First-principles data

Sr₂ZnN₂ [I4/mmm]
functional: PET-MAD-S 1.6 (machine-learned potential)
volume: 18.9 Å^3/atom
observed: volume 19.24 Å³/atom (diffraction)

K4H3(OH) [Cm]
functional: the Bethe-Salpeter equation (on r2SCAN's bands)
Eb^BSE (lowest singlet exciton): 1.326 eV
energy of the first bright exciton relative to the lowest singlet exciton: 0.000 meV
total oscillator strength per unit volume of the lowest-energy bright exciton: 3.22 per nm³
lowest bright exciton oscillator strength for optimally polarised light: 9.7 per nm³
singlet–triplet exchange splitting of the lowest exciton: 469.3 meV

LiSnN [R3̄m]
functional: r²SCAN
density: 5.18 g/cm³
energy relative to competing phases: 99 meV atom⁻¹
cohesive energy (E_coh): 3.40 eV per atom

NaSbCl2F4 [P-1]
functional: r2SCAN+rVV10
volume: 20.4 Å^3/atom

SiGe [P-6m2]
functional: PBEsol
volume: 21.2 Å^3/atom

Pt [Fm-3m], +1.5% uniaxial strain along [110]
functional: PBEsol
electron-phonon coupling constant λ: 0.560
mean free path le of conduction electrons at 300 K: 5.813 nm
observed: unstrained Pt (Fm-3m): electron–phonon coupling constant 0.6 (empirical, from tunnelling, Tc and specific heat)

As2Se3 [P21/c], sheet, 2 layers
functional: PET-OMat-S+D3(BJ) (machine-learned potential)
energy of cleavage: 0.44 J/m^2

SnSe [Cmc2₁]
functional: r2SCAN+rVV10
calculated VBM–CBM gap: 0.74 eV
observed: SnSe (orthorhombic (GeS-type, Pnma)): band gap 0.99 eV (single crystal, 20 K, x-polarised optical absorption)

Nd₂Co₂SiC [Immm]
functional: PBE
density: 6.94 g/cm³
energy relative to competing phases: -14 meV atom⁻¹
Fermi-level density of states: 0.83 per eV per atom

KBr₂Cl [P2₁3]
functional: r²SCAN
modulus of elasticity in shear: 3 GPa
Young modulus: 8 GPa

Ge3As4O12 [P-43m]
functional: PBE
volume: 25.3 Å^3/atom

Hf₂Cd [I4/mmm]
functional: PBEsol
elastic Debye temperature θD: 233.4 K

ThAuIn [P-62m]
functional: r²SCAN
density: 12.23 g/cm³
energy relative to competing phases: 48 meV atom⁻¹
cohesive energy (E_coh): 4.60 eV per atom
Fermi-level density of states: 0.42 per eV per atom

Sr₃GeN [Pnma]
functional: r²SCAN
volume: 27.1 Å^3/atom

InNbO₃ [R3̄]
functional: r2SCAN+rVV10
volume: 16.8 Å^3/atom

1T-VSeS
functional: r2SCAN+rVV10
modulus of elasticity in shear: 23 GPa
Young modulus: 58 GPa